We ran TM on Ti2AgAl3 in Cmmm and found that its calculated band gap is 0.00 eV. When the CuZn(110)–β-YF3-structured YF3(001) interface is calculated with r²SCAN+rVV10 (remark: this method failed a lab check: a work of adhesion's change between two substrates), the work of separation is 0.52 J/m², the work of adhesion (at most twice the metal's surface energy) is 0.52 J/m² and the contact angle is 133 degrees. When cesium nickel molybdenum oxide (Cs2Ni2Mo3O12) in P2_13, cubic is calculated with r²SCAN+U, the energy above hull is 0.0 meV/atom and the density is 4.58 g/cm³. We ran DFT (r2SCAN) on palladium silicide (Pd5Si) in Cm, monoclinic and found that its resistivity times mean free path along worst axis is 13.0 ×10⁻¹⁶ Ω m². When ZnSbAs in P2_13, cubic (at 1 GPa) is calculated with HSE12s, the calculated band gap is 0.00 eV. We ran DFT (r2SCAN) on a (150) slab of Hf-Zn compound Hf2Zn3 in Cmcm, orthorhombic and found that its work function is 3.78 eV. When K on Ba's site in cubic BaF2 in Fm-3m is calculated with r²SCAN with HSE06 band edges (remark: further charges may be stable), the unpaired electrons (charge 0) is 1 and the unpaired electrons (charge -1) is 0.00. We ran hybrid DFT (HSE06) on a (001) slab of calcium bismuth fluoride (CaBi2F12) in P-1, triclinic (top layer F, then F and BiF, from the bulk band edges) and found that its surface electron affinity is 7.29 eV. When GaAl3BAs5 in R3m, rhombohedral (+1.5% biaxial strain in the (0001) plane, other dimensions held) is calculated with hybrid DFT (HSE06), the lowest optical phonon at the zone centre (negative if imaginary) is 51.50 cm⁻¹. Experiment gives CaO (Fm-3m) a volume of 13.95 Å³/atom (298 K, diffraction). We ran DFT-LDA on calcium oxide in P6_3/mmc, hexagonal and found that its volume is 13.1 Å³/atom. When Cs4P2Se9 in C2/c, monoclinic is calculated with r²SCAN+rVV10, the lattice thermal conductivity along a at 300 K by the Boltzmann equation in r2SCAN is 0.38 W/(m K), the lattice thermal conductivity along b at 300 K by the Boltzmann equation in r2SCAN is 0.29 W/(m K), the lattice thermal conductivity along c at 300 K by the Boltzmann equation in r2SCAN is 0.29 W/(m K), the free path beyond which half of the heat is carried at 300 K by the Boltzmann equation in r2SCAN is 5.0 nm, the mean lattice thermal conductivity with one isotope of each element at 300 K by the Boltzmann equation in r2SCAN is 0.32 W/(m K) and the share of the heat-carrying phonons' scattering that is by four-phonon collisions at 300 K by the Boltzmann equation in r2SCAN is 20.4 %. We ran r²SCAN+rVV10 with HSE06 band edges on a Sn_In center in bismuth indium sulfide (BiInS3) in P2_1/m, monoclinic (in the growth that favours it most) (remark: further charges may be stable) and found that its formation energy with Fermi level in mid gap is -0.07 eV. We ran r²SCAN + SOC on Ti2Mn2RhIrAl2 in P-4m2, tetragonal and found that its orbital moments (spins along c, Ti) is 0.002 μB, its orbital moments (spins along c, Ir) is 0.003 μB and its orbital moments (spins along a, Ti) is 0.000 μB. When the Co-Ni-Pt compound Co4NiPt3 in Immm, orthorhombic is calculated with DFT (r2SCAN), the nearest neighbours (Co–Co) is 2.47 Å, the nearest neighbours (Co–Pt) is 2.55 Å and the nearest neighbours (Ni–Pt) is 2.63 Å. When Mn2NbSe6 in C2/m is calculated with r²SCAN+rVV10, the layer thickness between outermost nuclei is 3.10 Å, the layer strain when freed is -0.5 %, the layer spacing in the crystal is 5.95 Å and the shortest contact between layers is 3.60 Å. We ran r²SCAN+rVV10 shifted to the HSE06 gap on gold osmium bromide (AuOsBr6) in C2/m, monoclinic and found that its calculated onset above band gap is 0.04 eV, its onset of direct absorption at 10 per μm is 1.36 eV, its direct absorption at 589 nm is 16 per μm and its efficiency of an ideal solar cell 0.5 μm thick by direct absorption is 31.9 %. We ran DFT (r2SCAN) on scandium rhodium gallium germanide (Sc3Rh2Ga3Ge) in P-62m, hexagonal and found that its reflectance (450 nm) is 49 %, its reflectance (550 nm) is 53 %, its reflectance (633 nm) is 55 % and its reflectance (650 nm) is 55 %. We ran r²SCAN+rVV10 shifted to the HSE06 gap on C6H18Si2Te in C2/c, monoclinic and found that its refractive index at long wavelengths is 1.70, its electronic permittivity is 2.90, its refractive index at 589 nm is 1.73, its birefringence at long wavelengths is 0.108, its birefringence at 589 nm is 0.120 and its Abbe number is 31. When C28H34N8O4Se2 in P-1, triclinic is calculated with r²SCAN+rVV10, the volume is 8.9 Å³/atom. When Ca2GeI6 in R-3m, rhombohedral is calculated with PET-OMAD-S+D3(BJ) (machine-learned potential), the formation energy is -1.55 eV/atom. When TiSnSe2 in P-6m2 is calculated with DFT (r2SCAN), the sizes of spin moments (with spin-orbit coupling, Ti) is 0.54 μB and the net spin moment (with spin-orbit coupling) is 0.72 μB per formula unit. When lithium cobalt hydride (Li3Co2H9) in P6_3/mmc, hexagonal is calculated with DFT (r2SCAN), the electron density of states mass is 3.4 m_e, the effective density of conduction states at 300 K is 1.6e+20 per cm³, the distance to the next conduction band is 0.39 eV, the hole mass is 16 m_e, the hole density of states mass is 26 m_e and the effective density of valence states at 300 K is 3.3e+21 per cm³. When the Ba-Ni-In compound BaNiIn4 in Pmma, orthorhombic is calculated with DFT (r2SCAN), the states at the Fermi level per eV per atom of its element (Ba 5d) is 0.30, the states at the Fermi level per eV per atom of its element (Ni 3d) is 0.42, the states at the Fermi level per eV per atom of its element (In 5s) is 0.085 and the states at the Fermi level per eV per atom of its element (In 5p) is 0.23. We ran DFT (r2SCAN) on the Er-Ni-Al compound Er2Ni2Al in Immm, orthorhombic and found that its energy given off on taking up solid Mg is 0.04 eV per Mg atom and its mass that the first step takes up as Mg is 5.1 %. When K4ZnU3N8 in R-3m is calculated with DFT (r2SCAN), the volume is 16.3 Å³/atom. We ran WC on the Ba-Mg-Ga compound BaMgGa in P4/nmm, tetragonal and found that its density of states within about 0.4 eV of the Fermi level is 0.719 states/eV per atom. When C6H8Br2Cl4N4Pd in C2/c, monoclinic is calculated with r²SCAN+rVV10, the nearest neighbours (N–H) is 1.03 Å, the nearest neighbours (C–H) is 1.07 Å, the nearest neighbours (C–C) is 1.36 Å, the nearest neighbours (C–Br) is 1.85 Å, the nearest neighbours (H–Cl) is 2.16 Å and the nearest neighbours (Pd–Cl) is 2.31 Å. We ran r²SCAN+rVV10 on C6H6CoN8O4 in C2/c and found that its elastic constant (C46) is -0.9 GPa. When the Nb-Fe-Ru compound Nb9Fe2Ru in C2/m, monoclinic (+1% biaxial strain in the (001) plane) is calculated with optB88-vdW, the density of states within about 0.4 eV of the Fermi level is 0.848 states/eV per atom. When the Hf-Ti-Pd compound HfTiPd4 in C2/m, monoclinic is calculated with DFT (r2SCAN), the plasma frequency is 4.38 eV, the rms Fermi velocity is 4.91 ×10⁵ m/s, the resistivity times mean free path is 13.7 ×10⁻¹⁶ Ω m², the lowest plasma frequency is 3.78 eV, the highest plasma frequency is 4.90 eV and the resistivity times mean free path along best axis is 10.5 ×10⁻¹⁶ Ω m². We ran hybrid DFT (HSE06) on a C_i center in melt-quenched amorphous Si40N40O20 (remark: this method missed its lab check in oxides; a learned potential made the glass; only 2 of 6 sites gave a value) and found that its standard deviation over sites of the vertical level above valence band (charge 0 to +1) is 0.26 eV. When BaMoO3(SeO3) in P2_1/c, monoclinic is calculated with DFT (r2SCAN), the energy above hull is 0.0 meV/atom, the cohesive energy is 5.12 eV/atom and the density is 5.06 g/cm³.